DFT results

- double perovskite NiO6Sr2Te in C2/m, No. 12: r2SCAN+U EFG Vzz (Sr) -2.86 ×10²¹ V/m², ηQ(Sr) 0.51, modulus of the strontium nuclear quadrupole coupling e²Qq/h 21.1 MHz, highest NQR transition frequency for Sr 3.44 MHz, EFG Vzz (Ni) -0.43 ×10²¹ V/m², ηQ(Ni) 0.21
- Cs2H4O20P6U3 in C2/m, No. 12: r2SCAN+U stiffness coefficient c11 74.9 GPa, stiffness coefficient c12 31.8 GPa, stiffness coefficient c13 29.6 GPa, stiffness coefficient c22 82.3 GPa, stiffness coefficient c23 20.2 GPa, stiffness coefficient c33 29.2 GPa
- C16H18Cu3N2O18P4 in P-1, No. 2: HSE06 calculated energy band gap 4.05 eV
- Cl8Hg2PdRb2 in C2/m, No. 12: HSE06 lattice parameter a 11.66 Å, unit-cell parameter b 7.055 Å, c lattice constant 10.26 Å [lab value: a = 11.462 Å (on the paper's own axes)]
- Hg2ZnTe3 in Cc: PET-OMAD-S (machine-learned potential) incompressibility 43 GPa
- Ba3MgO9Pu2 in P-3m1, No. 164: r2SCAN+U n(Ba 5p) per atom summed over filled states 5.9, occupied Ba 5p band center relative to the valence band maximum -11.36 eV, n(Pu 6d) per atom summed over filled states 1.7, occupied Pu 6d band center relative to the valence band maximum -3.30 eV, n(Pu 5f) per atom summed over filled states 4.7, occupied Pu 5f band center relative to the valence band maximum -1.69 eV
- La3WN5 in I4/mcm: r2SCAN shear modulus 66.6 GPa, modulus of elasticity in tension 170 GPa, Poisson ratio 0.28, crystal density 7.82 g/cm^3, bulk modulus −V(∂P/∂V) 127 GPa, A^U 0.18
- B12ClCs3H12 in R-3m, No. 166, holes: HSE06 with spin–orbit coupling Seebeck coefficient α for a doping density of 1e+18/cm³ at 300 K 768 μV/K, Seebeck coefficient α for a doping density of 1e+19/cm³ at 300 K 570 μV/K, Seebeck coefficient α for a doping density of 1e+20/cm³ at 300 K 371 μV/K, Seebeck coefficient α for a doping density of 1e+21/cm³ at 300 K 175 μV/K
- TiNi4Al3 in P4/mmm: r2SCAN n(Ti 3d) per atom summed over filled states 2.9, occupied Ti 3d band center relative to the Fermi level -2.69 eV, n(Ni 3d) per atom summed over filled states 8.9, occupied Ni 3d band center relative to the Fermi level -2.46 eV, n(Al 3p) per atom summed over filled states 2.5, occupied Al 3p band center relative to the Fermi level -4.18 eV
- NbSi4Ti2V in Pmmm, No. 47: OFR2 atomic volume 14.2 A^3/atom
- TaV2W2 in R-3m, No. 166: r2SCAN N(EF) with SOC 1.04 per eV per atom, SOC-corrected cohesive energy 6.43 eV atom⁻¹
- AgCl6Fr2In in Fm-3m, No. 225: r2SCAN+rVV10 EFG Vzz (Fr) 0.00 ×10²¹ V/m², EFG Vzz (Ag) 0.00 ×10²¹ V/m², EFG Vzz (In) 0.00 ×10²¹ V/m², EFG Vzz (Cl) 14.4 ×10²¹ V/m², ηQ(Cl) 0.00, modulus of the chlorine nuclear quadrupole coupling e²Qq/h 28.4 MHz
- IrNi14Ru in Amm2, No. 38: r2SCAN closest Ni–Ni contact distance 2.46 Å, shortest Ni–Ir distance 2.49 Å, shortest Ni–Ru distance 2.49 Å
- AlBa2C4LiN8 in P212121, No. 19: r2SCAN ion-clamped dielectric constant (r²SCAN) 3.15
- W2C(010) on CuInSe2(101): r2SCAN+rVV10 (remark: this method failed a lab check: work of separation) interfacial work of separation 2.41 J m-2
- Cl4OTlW in C2/m, No. 12: r2SCAN+U+rVV10 area-normalized exfoliation energy 14.8 meV Å⁻², E_exfol/atom 60 meV/atom, monolayer E_vac − E_VBM 6.94 eV
- MgIn6Sn2 in P-3m1, (0001) surface, 9.9 Å film: PBEsol (remark: doubtful) electronic density of states near the Fermi level (within about 0.2 eV) 0.650 states/eV per atom
- Cs2TiTeSe2 in Cmcm: r2SCAN+rVV10 E_hull 0.0 meV/atom, atomisation energy per atom 3.82 eV atom⁻¹, crystal density 4.61 g/cm^3, formation energy per atom including spin-orbit coupling -1.425 eV atom⁻¹
- Sc8CoIn3 in P63mc: r2SCAN ΔHf -0.42 eV atom⁻¹
- GdI6Lu in R3, No. 146: an estimate of Ce³⁺'s light (PBEsol ΔSCF and a learned potential's force constants) estimated Ce³⁺ Stokes shift 0.15 eV, predicted full width at half maximum of each of the two Ce³⁺ emission sub-bands at 300 K 149 meV
- CrHfP in Pnma, No. 62: r2SCAN plasma energy 1.48 eV, vF,rms 2.23 ×10⁵ m/s, ρ0 × λ 53.3 ×10⁻¹⁶ Ω m², lowest plasma frequency ωp 1.39 eV, plasma frequency along the direction where it is highest 1.62 eV, figure of merit ρλ along the optimal transport axis 45.7 ×10⁻¹⁶ Ω m²
- AlNiTi in Cmcm, No. 63: r2SCAN net magnetic moment μ 0.35 Bohr magnetons per atom
- Pt(111) on an InGaN2(010) [wurtzite (10-10)] substrate: r2SCAN+rVV10 with HSE06 band edges (remark: this method failed a lab check: a barrier's change between two metals on one substrate) n-SBH 0.46 eV, p-SBH 1.14 eV
- C7H7N3O2 in Pc, No. 7: r2SCAN+rVV10 average C Bader charge 0.13 e, average H Bader charge 0.20 e, average O Bader charge -0.54 e, average N Bader charge -0.39 e